Compound & Symmetry & Case & Theory & Remark & Result & experiment \\
\hline
LuZn$_{3}$N$_{3}$ & P6$_{3}$/mmc & - & r2SCAN & - & E$_{f}$ -0.65 eV atom⁻¹ & - \\
Ca$_{2}$Ni$_{3}$Ge$_{2}$ & Pmma & - & r2SCAN & - & Ni 3d electron count per atom (filled states) 9.0; Ni 3d-band center vs. E$_{F}$ (occupied states) -1.89 eV; Ge 4s electron count per atom (filled states) 1.6; Ge 4s-band center vs. E$_{F}$ (occupied states) -9.07 eV; Ge 4p electron count per atom (filled states) 3.6; Ge 4p-band center vs. E$_{F}$ (occupied states) -3.06 eV & - \\
rosenhahnite (Ca$_{3}$Si$_{3}$O$_{8}$(OH)$_{2}$) & - & - & r2SCAN + spin-orbit coupling & - & r²SCAN bandgap including SOC 5.53 eV & - \\
β-strontium cyanamide & R-3m & - & HSE06 & - & computed E$_{gap}$ 4.38 eV & - \\
ScGaO$_{3}$ & P6$_{3}$/mmc & - & r2SCAN & - & hole effective mass in the ab plane 1.4 m0; hole effective mass along c 1.1 m0 & - \\
CaSnB$_{2}$S$_{6}$ & R-3 & - & r2SCAN & - & distance to the convex hull 74 meV per atom; cohesive energy per atom 4.36 eV atom⁻¹; ρ 2.93 g/cc; formation enthalpy with spin-orbit coupling -0.813 eV atom⁻¹ & - \\
HfSnO$_{4}$ & P2/c & - & r2SCAN & - & low-frequency dielectric constant 16.1 & - \\
LiBeN2H5F4 & Pna21 & - & r2SCAN & - & elastic modulus c$_{44}$ 20.9 GPa; elastic modulus c$_{55}$ 13.7 GPa; elastic modulus c$_{66}$ 20.5 GPa & - \\
ScGa3O3 & C2/m & - & r2SCAN & - & E$_{f}$ -2.02 eV atom⁻¹ & - \\
La$_{6}$AsP$_{3}$Se$_{2}$ & C2 & - & PBEsol & - & lowest Γ-point phonon frequency excluding acoustic modes (imaginary reported as negative) 89.22 cm⁻¹ & - \\
FeCo$_{2}$Ga & Fm-3m & biaxially strained by +2.4% in the (001) plane & optB86b-vdW & - & average volume per atom 11.6 A^3/atom & unstrained FeCo2Ga (Fm-3m): volume = 11.80 Å³/atom (diffraction) \\
B2 HfRu & Pm-3m & - & vdW-DF-cx & - & lattice parameter along the a axis 3.209 angstrom & a = 3.225 Å (diffraction) \\
luzonite-type Ga$_{3}$AlAs$_{4}$ & - & substitutional O impurity at the As site & HSE06 & further charges may be stable & (1-/1+) CTL above the VBM 1.20 eV; (1-/1+) CTL below the CBM 0.46 eV & - \\
IrPtCu$_{2}$ & P4mm & - & HSE06 & - & lowest Γ-point phonon frequency excluding acoustic modes (imaginary reported as negative) 98.65 cm⁻¹ & - \\
ZrO$_{2}$(111) [Fm-3m] contacted by TiRu(110) [Pm-3m] & - & - & r2SCAN+rVV10 with HSE06 band edges & this method failed a lab check: a barrier's change between two metals on one substrate & electron injection barrier 1.23 eV; hole injection barrier 3.76 eV & - \\
SrBi6O4(PO4)4 & P-1 & electrons & r2SCAN + spin-orbit coupling & - & thermopower at 600 K for a doping level of 1e+18 cm⁻³ -732 μV K⁻¹; thermopower at 600 K for a doping level of 1e+19 cm⁻³ -533 μV K⁻¹; thermopower at 600 K for a doping level of 1e+20 cm⁻³ -335 μV K⁻¹; thermopower at 600 K for a doping level of 1e+21 cm⁻³ -134 μV K⁻¹ & - \\
Cr(110) coating on baddeleyite-type HfO$_{2}$(−111) & - & - & r2SCAN+rVV10 & this method failed a lab check: a work of adhesion's change between two substrates & work of separation 2.07 J/m^2; W$_{ad}$ (capped at 2γ_metal) 2.07 J/m^2; wetting angle 110 ° & - \\
zirconium silicate (ZrSiO$_{4}$) & I4$_{1}$/amd & gap: HSE06, wavelength: 589, thickness: 500 & an independent-particle absorption spectrum (r2SCAN, shifted to HSE06's gap) & - & computed offset of the absorption edge above E$_{g}$ 0.32 eV; refractive index at a wavelength of 589 nm 1.91; Δn(589 nm) 0.059 & refractive index = 1.923 (zircon, at 589.3 nm, 293 K), size of the birefringence = 0.062 (zircon, at 589 nm, hyacinth variety) \\
amorphous Si-Al-O-N (cation ratio Si:Al = 55:45, N/(N+O) = 0.42) & - & - & r2SCAN & a learned potential made the glass & dielectric constant κ (static) 7.117 & - \\
C$_{23}$H$_{30}$O$_{9}$ & P1 & - & r2SCAN+rVV10 shifted to the HSE06 gap & - & refractive index n for 589 nm light polarised at 40° to the c axis 1.61; refractive index for 589 nm light polarised at an angle of 43° to the b-axis 1.65; n(589 nm) at 19° from the a axis 1.68 & - \\
RbTl$_{2}$TaF$_{8}$ & P2/m & - & r2SCAN shifted to the HSE06 gap & - & photon energy at which the direct absorption coefficient reaches 1 μm⁻¹ 4.49 eV; computed onset energy in excess of the band gap E$_{g}$ 0.26 eV; photon energy at which the direct absorption coefficient reaches 10 μm⁻¹ 5.34 eV; direct contribution to the absorption coefficient at 589 nm 0.00 per μm; ideal solar cell efficiency η (thickness L = 0.5 μm, direct absorption) 0.0 % & - \\
CrTeSe$_{4}$ & P2/m & - & r2SCAN+rVV10 & - & net magnetization 0.36 μ_B/atom & - \\
Sc2TeSe & R-3m & - & PBEsol & - & E$_{f}$ -1.45 eV atom⁻¹ & - \\
ZnSnSb$_{2}$(100) [I-42d]/CuAlTe$_{2}$(001) [I-42d] junction, coincidence cell 2 & - & - & r2SCAN+rVV10 with dielectric-dependent hybrid r2SCAN band edges & not checked against measurements & E$_{v}$(ZnSnSb$_{2}$) - E$_{v}$(CuAlTe$_{2}$) 0.38 eV; E$_{c}$(ZnSnSb$_{2}$) - E$_{c}$(CuAlTe$_{2}$) -1.54 eV & - \\
MgNiAl5 & Cmcm & - & r2SCAN & - & net magnetization 0.00 μ_B/atom & - \\
aminophenazone (C$_{13}$H$_{17}$N$_{3}$O) & Cc & - & r2SCAN+rVV10 & - & bulk modulus 12 GPa & - \\
Mg$_{6}$S$_{5}$Se & P-3m1 & - & HSE06 & - & E$_{f}$ -1.55 eV atom⁻¹ & - \\
V$_{4}$MoPt$_{5}$ & P4/mmm & - & r2SCAN & - & d(log moment)/d(log volume) 6.12; incompressibility K 210 GPa & - \\
Mn2Au & I4/mmm & - & r2SCAN & - & net magnetization 0.00 μ_B/atom & - \\
β-rubidium carbonate & Pnma & - & r2SCAN & - & highest LO frequency of the IR-active modes 1498 cm⁻¹ & - \\
C$_{13}$H$_{15}$Cl$_{4}$NO$_{4}$ & P2$_{1}$ & - & r2SCAN + spin-orbit coupling & - & SOC-induced valence-band spin splitting 0.00 meV; conduction-electron spin splitting 0.00 meV & - \\
olivine-type Ca$_{2}$SiSe$_{4}$ & - & antisite Se on the Si sublattice, at the allowed chemical potentials that minimize its formation energy & r2SCAN+rVV10 with HSE06 band edges & further charges may be stable & energy of formation for net charge +2 with the electron chemical potential at the VBM 0.38 eV; energy of formation for net charge +1 with the electron chemical potential at the VBM 1.13 eV; energy of formation for net charge 0 with the electron chemical potential at the VBM 1.79 eV; energy of formation for net charge -1 with the electron chemical potential at the VBM 3.82 eV; energy of formation for net charge -2 with the electron chemical potential at the VBM 6.01 eV & - \\